Calculated properties

[r²SCAN+U] Pu3Br3Cl4 [I-43d]: plasma frequency ωp = 0.31 eV, vF,rms = 0.26 ×10⁵ m/s, electrical resistivity times electron MFP = 149 ×10⁻¹⁶ Ω m², current spin polarization = 100 %
[optB86b-vdW] Y4CI5 [C2/m]: cell volume per atom = 30.1 Å³/atom
[RPBE] RbAuCl4 [C2/c]: formation enthalpy = -0.97 eV/atom [experiment: formation enthalpy -614 kJ/mol (isoperibol solution calorimetry)]
[r²SCAN+rVV10] Cs4RbK3Br8 [R-3m]: ⟨q_Bader⟩(Cs) = 0.83 e, ⟨q_Bader⟩(Rb) = 0.83 e, ⟨q_Bader⟩(K) = 0.85 e, ⟨q_Bader⟩(Br) = -0.84 e
[r²SCAN] MgZr3Zn2 [P4/mmm]: cell volume per atom = 19.5 Å³/atom
[r²SCAN] CdCN2 [R-3m], Ge(N), Ge doping level: 6.25%: total spin magnetic moment of the cell = 1 μ_B, max. atomic spin moment ms = 0.089 μ_B
[PBEsol] ZnCd3C4N8 [R-3m]: cell volume per atom = 12.4 Å³/atom
[MACE-MPA-0 (machine-learned potential)] LaTi2B2 [I4/mmm]: elastic stiffness constant C44 = 23.29 GPa, Poisson's ratio νH in the Hill approximation = 0.282, vL (polycrystal) = 4.373 km/s, vt (polycrystal) = 2.411 km/s, Debye characteristic temperature from elastic data = 311.7 K